Crystal  Space group  System  expt.  Functional  Result
Ga2PAs  P21/m  -  GaP0.5As0.5 (alloy, F-43m): linear thermal expansion coefficient = 5.91 10⁻⁶/K (lattice constant measurements)  DFT-PBEsol  lowest ω$_{opt}$(Γ) (< 0 if imaginary) 56.15 cm-1; mean coefficient of linear thermal expansion at T = 300 K 6.555 10⁻⁶/K; Grüneisen coefficient at a temperature of 300 K 0.801; C$_{P}$(T = 300 K) 90.92 J/(mol K); entropy S at T = 298.15 K 119.32 J/(mol K)
BiSO  I4/mmm  -  -  DFT-PBEsol  lowest ω$_{opt}$(Γ) (< 0 if imaginary) 59.94 cm-1; mean coefficient of linear thermal expansion at T = 300 K 13.01 10⁻⁶/K; linear thermal expansion coefficient perpendicular to the c axis at 300 K 14.46 10⁻⁶/K; linear expansion coefficient α$_{∥c}$ at 300 K 10.12 10⁻⁶/K; Grüneisen coefficient at a temperature of 300 K 1.534; C$_{P}$(T = 300 K) 67.80 J/(mol K)
YCN$_{2}$F  Cmcm  -  -  DFT-r2SCAN  lowest ω$_{opt}$(Γ) (< 0 if imaginary) 132.1 cm-1; mean coefficient of linear thermal expansion at T = 300 K 9.841 10⁻⁶/K; Grüneisen coefficient at a temperature of 300 K 1.038; C$_{P}$(T = 300 K) 88.45 J/(mol K); entropy S at T = 298.15 K 88.45 J/(mol K)
TiSi2-type RuAl$_{2}$  -  -  heat capacity = 62.01 J/(mol K) (orthorhombic TiSi2 type, ceramic, 300 K, laser flash)  PET-OMAD-S (machine-learned potential)  lowest ω$_{opt}$(Γ) (< 0 if imaginary) 124.2 cm-1; mean coefficient of linear thermal expansion at T = 300 K 8.499 10⁻⁶/K; Grüneisen coefficient at a temperature of 300 K 1.607; C$_{P}$(T = 300 K) 65.49 J/(mol K); entropy S at T = 298.15 K 66.99 J/(mol K)
SnCSi$_{6}$  P$\bar{4}$2m  -  -  DFT-r2SCAN  lowest ω$_{opt}$(Γ) (< 0 if imaginary) 95.14 cm-1; mean coefficient of linear thermal expansion at T = 300 K 3.370 10⁻⁶/K; Grüneisen coefficient at a temperature of 300 K 0.566; C$_{P}$(T = 300 K) 158.40 J/(mol K); entropy S at T = 298.15 K 159.68 J/(mol K)
NbCoSi  F$\bar{4}$3m  -  -  DFT-PBEsol  lowest ω$_{opt}$(Γ) (< 0 if imaginary) 292.8 cm-1; mean coefficient of linear thermal expansion at T = 300 K 5.736 10⁻⁶/K; Grüneisen coefficient at a temperature of 300 K 1.453; C$_{P}$(T = 300 K) 65.25 J/(mol K); entropy S at T = 298.15 K 65.64 J/(mol K); birefringence n$_{∥}$ − n$_{⊥}$ relative to the optic axis 0.000
BaSr2Te3  P-3m1  -  -  PET-OMAD-S (machine-learned potential)  lowest ω$_{opt}$(Γ) (< 0 if imaginary) 58.82 cm-1; mean coefficient of linear thermal expansion at T = 300 K 15.45 10⁻⁶/K; linear thermal expansion coefficient perpendicular to the c axis at 300 K 21.95 10⁻⁶/K; linear expansion coefficient α$_{∥c}$ at 300 K 2.451 10⁻⁶/K; Grüneisen coefficient at a temperature of 300 K 1.405; C$_{P}$(T = 300 K) 150.06 J/(mol K)
ScCu4In  F-43m  -  -  DFT-PBEsol  lowest ω$_{opt}$(Γ) (< 0 if imaginary) 105.8 cm-1; mean coefficient of linear thermal expansion at T = 300 K 13.71 10⁻⁶/K; Grüneisen coefficient at a temperature of 300 K 1.927; C$_{P}$(T = 300 K) 144.96 J/(mol K); entropy S at T = 298.15 K 201.30 J/(mol K)
TaAs (tantalum arsenide)  I4$_{1}$md  under 8 GPa pressure  -  DFT-PBEsol  lowest ω$_{opt}$(Γ) (< 0 if imaginary) 131.6 cm-1; mean coefficient of linear thermal expansion at T = 300 K 5.049 10⁻⁶/K; Grüneisen coefficient at a temperature of 300 K 1.457; C$_{P}$(T = 300 K) 46.20 J/(mol K); entropy S at T = 298.15 K 57.60 J/(mol K)
CsSbO2  C2/c  -  -  DFT-PBEsol  lowest ω$_{opt}$(Γ) (< 0 if imaginary) 38.38 cm-1; mean coefficient of linear thermal expansion at T = 300 K 31.88 10⁻⁶/K; Grüneisen coefficient at a temperature of 300 K 1.187; C$_{P}$(T = 300 K) 88.48 J/(mol K); entropy S at T = 298.15 K 134.92 J/(mol K)
NiAs-type IrSn  -  -  -  DFT-r2SCAN  lowest ω$_{opt}$(Γ) (< 0 if imaginary) 102.8 cm-1; mean coefficient of linear thermal expansion at T = 300 K 7.399 10⁻⁶/K; linear thermal expansion coefficient perpendicular to the c axis at 300 K 7.504 10⁻⁶/K; linear expansion coefficient α$_{∥c}$ at 300 K 7.190 10⁻⁶/K; Grüneisen coefficient at a temperature of 300 K 1.824; C$_{P}$(T = 300 K) 49.28 J/(mol K)
TiOsTe  F$\bar{4}$3m  -  -  DFT-PBEsol  lowest ω$_{opt}$(Γ) (< 0 if imaginary) 194.7 cm-1; mean coefficient of linear thermal expansion at T = 300 K 6.739 10⁻⁶/K; Grüneisen coefficient at a temperature of 300 K 1.753; C$_{P}$(T = 300 K) 70.47 J/(mol K); entropy S at T = 298.15 K 93.15 J/(mol K)
HfNi$_{2}$P$_{2}$  P$\bar{3}$m1  -  -  PET-OMAD-S (machine-learned potential)  lowest ω$_{opt}$(Γ) (< 0 if imaginary) 142.8 cm-1; mean coefficient of linear thermal expansion at T = 300 K 7.924 10⁻⁶/K; Grüneisen coefficient at a temperature of 300 K 1.572; C$_{P}$(T = 300 K) 110.50 J/(mol K); entropy S at T = 298.15 K 134.20 J/(mol K)
Sr$_{2}$STe  R$\bar{3}$m  -  -  DFT-r2SCAN  lowest ω$_{opt}$(Γ) (< 0 if imaginary) 97.31 cm-1; mean coefficient of linear thermal expansion at T = 300 K 14.42 10⁻⁶/K; linear thermal expansion coefficient perpendicular to the c axis at 300 K 15.18 10⁻⁶/K; linear expansion coefficient α$_{∥c}$ at 300 K 12.90 10⁻⁶/K; Grüneisen coefficient at a temperature of 300 K 1.474; C$_{P}$(T = 300 K) 98.36 J/(mol K)
alpha-B  R-3m  at 10 GPa  B (phase not stated) at ambient pressure: linear thermal expansion coefficient = 4.8 10⁻⁶/K (polycrystal, 298 to 573 K), linear thermal expansion coefficient = 5 10⁻⁶/K (296 K, boron fibre, density 2.4 g/cm3), heat capacity = 11.087 J/(mol K); B (β, R-3m) at ambient pressure: linear thermal expansion coefficient = 5 10⁻⁶/K (273 to 373 K); B (β, rhombohedral, R-3m) at ambient pressure: Grüneisen parameter = 1 (high-temperature value, thermal expansion)  PET-OMAD-S (machine-learned potential)  lowest ω$_{opt}$(Γ) (< 0 if imaginary) 510.5 cm-1; mean coefficient of linear thermal expansion at T = 300 K 2.526 10⁻⁶/K; linear thermal expansion coefficient perpendicular to the c axis at 300 K 1.113 10⁻⁶/K; linear expansion coefficient α$_{∥c}$ at 300 K 5.353 10⁻⁶/K; Grüneisen coefficient at a temperature of 300 K 0.663; C$_{P}$(T = 300 K) 10.51 J/(mol K)
CuPt$_{3}$  Pmmm  -  -  DFT-r2SCAN  lowest ω$_{opt}$(Γ) (< 0 if imaginary) 66.08 cm-1; mean coefficient of linear thermal expansion at T = 300 K 10.13 10⁻⁶/K; Grüneisen coefficient at a temperature of 300 K 2.569; C$_{P}$(T = 300 K) 102.04 J/(mol K); entropy S at T = 298.15 K 160.16 J/(mol K)
Al$_{4}$PAs$_{2}$Sb  P$\bar{4}$2m  -  -  DFT-PBEsol  lowest ω$_{opt}$(Γ) (< 0 if imaginary) 79.63 cm-1; mean coefficient of linear thermal expansion at T = 300 K 3.317 10⁻⁶/K; Grüneisen coefficient at a temperature of 300 K 0.450; C$_{P}$(T = 300 K) 176.16 J/(mol K); entropy S at T = 298.15 K 222.72 J/(mol K)
B20 rhodium silicide (RhSi)  P2$_{1}$3  -  -  DFT-PBEsol  lowest ω$_{opt}$(Γ) (< 0 if imaginary) 116.7 cm-1; mean coefficient of linear thermal expansion at T = 300 K 8.772 10⁻⁶/K; Grüneisen coefficient at a temperature of 300 K 2.270; C$_{P}$(T = 300 K) 45.00 J/(mol K); entropy S at T = 298.15 K 50.20 J/(mol K)
AgBaAs  P$\bar{6}$m2  -  -  DFT-PBEsol  lowest ω$_{opt}$(Γ) (< 0 if imaginary) 77.78 cm-1; mean coefficient of linear thermal expansion at T = 300 K 15.14 10⁻⁶/K; linear thermal expansion coefficient perpendicular to the c axis at 300 K 12.33 10⁻⁶/K; linear expansion coefficient α$_{∥c}$ at 300 K 20.76 10⁻⁶/K; Grüneisen coefficient at a temperature of 300 K 1.539; C$_{P}$(T = 300 K) 74.76 J/(mol K)
CaLaCdCu  F$\bar{4}$3m  -  -  DFT-r2SCAN  lowest ω$_{opt}$(Γ) (< 0 if imaginary) 57.87 cm-1; mean coefficient of linear thermal expansion at T = 300 K 17.02 10⁻⁶/K; Grüneisen coefficient at a temperature of 300 K 1.504; C$_{P}$(T = 300 K) 101.96 J/(mol K); entropy S at T = 298.15 K 189.64 J/(mol K)
HfAuCuIn  F$\bar{4}$3m  -  -  PET-OMAD-S (machine-learned potential)  lowest ω$_{opt}$(Γ) (< 0 if imaginary) 100.2 cm-1; mean coefficient of linear thermal expansion at T = 300 K 13.96 10⁻⁶/K; Grüneisen coefficient at a temperature of 300 K 2.399; C$_{P}$(T = 300 K) 100.36 J/(mol K); entropy S at T = 298.15 K 181.36 J/(mol K)
CuAl$_{5}$  C2/m  -  -  PET-OMAD-S (machine-learned potential)  lowest ω$_{opt}$(Γ) (< 0 if imaginary) 100.6 cm-1; mean coefficient of linear thermal expansion at T = 300 K 27.07 10⁻⁶/K; Grüneisen coefficient at a temperature of 300 K 3.030; C$_{P}$(T = 300 K) 147.66 J/(mol K); entropy S at T = 298.15 K 181.08 J/(mol K)
2H-silver aluminate (AgAlO2)  -  -  -  DFT-r2SCAN  lowest ω$_{opt}$(Γ) (< 0 if imaginary) 47.49 cm-1; mean coefficient of linear thermal expansion at T = 300 K 6.809 10⁻⁶/K; linear thermal expansion coefficient perpendicular to the c axis at 300 K 8.369 10⁻⁶/K; linear expansion coefficient α$_{∥c}$ at 300 K 3.689 10⁻⁶/K; Grüneisen coefficient at a temperature of 300 K 1.294; C$_{P}$(T = 300 K) 73.28 J/(mol K)
MnCo  P$\bar{6}$m2  -  -  PET-OMAD-S (machine-learned potential)  lowest ω$_{opt}$(Γ) (< 0 if imaginary) 226.8 cm-1; mean coefficient of linear thermal expansion at T = 300 K 8.906 10⁻⁶/K; linear thermal expansion coefficient perpendicular to the c axis at 300 K 7.212 10⁻⁶/K; linear expansion coefficient α$_{∥c}$ at 300 K 12.29 10⁻⁶/K; Grüneisen coefficient at a temperature of 300 K 2.117; C$_{P}$(T = 300 K) 45.18 J/(mol K)
HfZr$_{2}$TiO$_{8}$  Cmmm  -  -  PET-OMAD-S (machine-learned potential)  lowest ω$_{opt}$(Γ) (< 0 if imaginary) 62.12 cm-1; mean coefficient of linear thermal expansion at T = 300 K 5.130 10⁻⁶/K; Grüneisen coefficient at a temperature of 300 K 1.172; C$_{P}$(T = 300 K) 234.8 J/(mol K); entropy S at T = 298.15 K 235.6 J/(mol K)
half-Heusler VCoGe  -  -  -  DFT-r2SCAN  lowest ω$_{opt}$(Γ) (< 0 if imaginary) 257.2 cm-1; mean coefficient of linear thermal expansion at T = 300 K 6.953 10⁻⁶/K; Grüneisen coefficient at a temperature of 300 K 1.514; C$_{P}$(T = 300 K) 67.11 J/(mol K); entropy S at T = 298.15 K 71.73 J/(mol K)
B$_{2}$PAs  I$\bar{4}$2d  -  -  DFT-PBEsol  lowest ω$_{opt}$(Γ) (< 0 if imaginary) 212.3 cm-1; mean coefficient of linear thermal expansion at T = 300 K 3.252 10⁻⁶/K; linear thermal expansion coefficient perpendicular to the c axis at 300 K 3.285 10⁻⁶/K; linear expansion coefficient α$_{∥c}$ at 300 K 3.188 10⁻⁶/K; Grüneisen coefficient at a temperature of 300 K 0.718; C$_{P}$(T = 300 K) 63.80 J/(mol K)
CdAs$_{2}$ (cadmium diarsenide)  I4$_{1}$22  under 3 GPa pressure  -  DFT-PBEsol  lowest ω$_{opt}$(Γ) (< 0 if imaginary) 43.98 cm-1; Grüneisen coefficient at a temperature of 300 K 0.367; C$_{P}$(T = 300 K) 71.16 J/(mol K); entropy S at T = 298.15 K 118.20 J/(mol K)
CaSn  Cmcm  -  standard entropy = 70.7 J/(mol K) (298 K)  PET-OMAD-S (machine-learned potential)  lowest ω$_{opt}$(Γ) (< 0 if imaginary) 57.86 cm-1; mean coefficient of linear thermal expansion at T = 300 K 17.69 10⁻⁶/K; Grüneisen coefficient at a temperature of 300 K 1.488; C$_{P}$(T = 300 K) 49.46 J/(mol K); entropy S at T = 298.15 K 82.02 J/(mol K)
BeSe (beryllium selenide)  P4$_{2}$/mnm  -  -  DFT-r2SCAN  lowest ω$_{opt}$(Γ) (< 0 if imaginary) 41.59 cm-1; C$_{P}$(T = 300 K) 40.28 J/(mol K); entropy S at T = 298.15 K 44.78 J/(mol K)
VWTaRu  F-43m  -  -  DFT-PBEsol  lowest ω$_{opt}$(Γ) (< 0 if imaginary) 169.3 cm-1; mean coefficient of linear thermal expansion at T = 300 K 6.231 10⁻⁶/K; Grüneisen coefficient at a temperature of 300 K 1.860; C$_{P}$(T = 300 K) 96.84 J/(mol K); entropy S at T = 298.15 K 127.24 J/(mol K)
MgAl2Se4  P-42m  -  -  PET-OMAD-S (machine-learned potential)  lowest ω$_{opt}$(Γ) (< 0 if imaginary) 81.73 cm-1; mean coefficient of linear thermal expansion at T = 300 K 10.91 10⁻⁶/K; Grüneisen coefficient at a temperature of 300 K 0.855; C$_{P}$(T = 300 K) 160.02 J/(mol K); entropy S at T = 298.15 K 226.80 J/(mol K)